First-principles data

formula & space group & case & theory & remark & result & experiment \\
\hline
CsPuSeF$_2$ & Cmcm & - & HSE & - & theoretical least direct gap 1.09 eV & - \\
Zn5Hg2S6Se & Imm2 & - & PET-OMat-S (machine-learned potential) & - & volume 22 Å³/atom & - \\
La$_2$Ni$_3$Si$_2$ & - & slab cut parallel to the (001) plane, with a thickness of about 12 Å, orientation given in the ordered crystal's own axes & HSE & - & theoretical band gap 0.0 eV & - \\
ordered SrHf$_{0.25}$Ti$_{0.75}$O$_3$ & I4mm & - & MPB, on r2SCAN with the gap of HSE06 & - & shortest wavelength at which a waveguide's dispersion is anomalous 667 nm & - \\
Rh$_3$IrPt$_4$ & C2/m & - & r²SCAN & - & formation energy 0.0 eV/atom & - \\
Ru2AlSi & P4/mmm & 99Ru Mössbauer spectrum & r²SCAN & - & isomer shift against Ru metal (Ru) -0.42 mm/s; quadrupole coupling (Ru) -0.02 mm/s; field gradient Vzz (Ru) -0.29 ×10²¹ V/m²; field gradient's asymmetry (Ru) 0.00 & - \\
TiRu4Al3 & I4/mmm & - & r²SCAN & - & interband ε2 (3 eV) 18; interband ε2 (5 eV) 8.5 & - \\
PdSb2O6 & P-31m & - & HSE & - & theoretical least direct gap 3.18 eV & - \\
NiPd & C2/m & - & r²SCAN & - & volume 13 Å³/atom & - \\
RbScTe$_2$ & P6$_3$/mmc & - & r2SCAN+rVV10 & - & volume 34 Å³/atom & - \\
α-diniobium carbide & Pnma & - & LDA & - & bulk modulus 249 GPa & - \\
crystalline V on top of a-ZrO$_2$, with 2 interfacial O atoms per nm² & - & - & r²SCAN & a learned potential made the glass; this method failed its lab check & effective work function 3.592 eV & - \\
Ba$_5$SnTe$_6$ & C2/m & Te on the Sn site & r2SCAN+rVV10 with HSE06 band edges & further charges may be stable & transition level above valence band (+2/0) 0.86 eV; transition level below conduction band (+2/0) 1.44 eV; transition level above valence band (0/-1) 1.04 eV; transition level below conduction band (0/-1) 1.26 eV; transition level above valence band (-1/-2) 1.05 eV; transition level below conduction band (-1/-2) 1.25 eV & - \\
KScS$_2$ & P$\bar{3}$m1 & - & GGA-PBEsol & - & lowest optical phonon at the zone centre (negative if imaginary) 97.99 cm⁻¹; mean electronic relative permittivity 5.772; mean lattice thermal conductivity at 300 K 5.536 W/(m K); lattice thermal conductivity across the c axis at 300 K 6.658 W/(m K); lattice thermal conductivity along the c axis at 300 K 3.292 W/(m K); mean lattice thermal conductivity at 300 K with a single isotope of each element 5.579 W/(m K) & - \\
Na2Ni(SeO3)2 & P-3 & - & r2SCAN+U shifted to the HSE06 gap & - & refractive index at long wavelengths 1.81; electronic permittivity 3.26; refractive index at 589 nm 1.84; birefringence at long wavelengths 0.158; birefringence at 589 nm 0.170; Abbe number 39 & - \\
Ba3Sn2N2 & P21/m & - & r2SCAN+rVV10 & - & nearest neighbours (Sn–N) 2.10 Å; nearest neighbours (Ba–N) 2.62 Å; nearest neighbours (Sn–Sn) 2.76 Å & - \\
CsTbMgTe$_3$ & Cmcm & - & r2SCAN+rVV10 shifted to the HSE06 gap & - & refractive index at long wavelengths 2.42; electronic permittivity 5.85; refractive index at 589 nm 2.66; birefringence at long wavelengths 0.130; birefringence at 589 nm 0.263; onset of direct absorption at 1 per μm 2.47 eV & - \\
kravtsovite (PdAg$_2$S) & - & - & r²SCAN & - & plasma frequency 2.15 eV; rms Fermi velocity 5.45 ×10⁵ m/s; resistivity times mean free path 59.9 ×10⁻¹⁶ Ω m²; lowest plasma frequency 1.17 eV; highest plasma frequency 3.12 eV; resistivity times mean free path along best axis 29.9 ×10⁻¹⁶ Ω m² & - \\
HgGeS & P3m1 & - & r2SCAN and r2SCAN+rVV10 & signs depend on the cell's orientation & electrons' part of the Pockels coefficient (r22) 1.66 pm/V; electrons' part of the Pockels coefficient (r33) 0.22 pm/V; electrons' part of the Pockels coefficient (r51) -0.19 pm/V; electrons' part of the Pockels coefficient (r13) -0.14 pm/V & - \\
CaLaO$_2$(O$_2$) & Cm & - & r²SCAN & - & elastic constant (C11) 134 GPa; elastic constant (C12) 78.3 GPa; elastic constant (C13) 38.4 GPa; elastic constant (C22) 135 GPa; elastic constant (C23) 38.8 GPa; elastic constant (C33) 92.0 GPa & - \\
Sc$_2$Fe$_5$CoB$_2$ & P4/mbm & - & r²SCAN & - & site moments (Sc) -0.38 μB; site moments (Co) 1.89 μB; site moments (B) -0.18 μB & - \\
R-3m Sb(0001) on Fd-3m C(111) & - & - & r2SCAN+rVV10 with HSE06 band edges & this method failed a lab check: a barrier's change between two metals on one substrate & electron barrier 4.37 eV; hole barrier 0.932 eV & - \\
molybdenum disulfide & P6$_3$mc & - & rVV10 & - & volume 18 Å³/atom & MoS2 (R3m): volume = 17.61 Å³/atom (diffraction) \\
Zr$_3$Ir$_2$PdZn$_3$ & P$\bar{6}$2m & - & r²SCAN & - & wavelength (dip in reflectance) 630 nm; reflectance (dip in reflectance) 48 % & - \\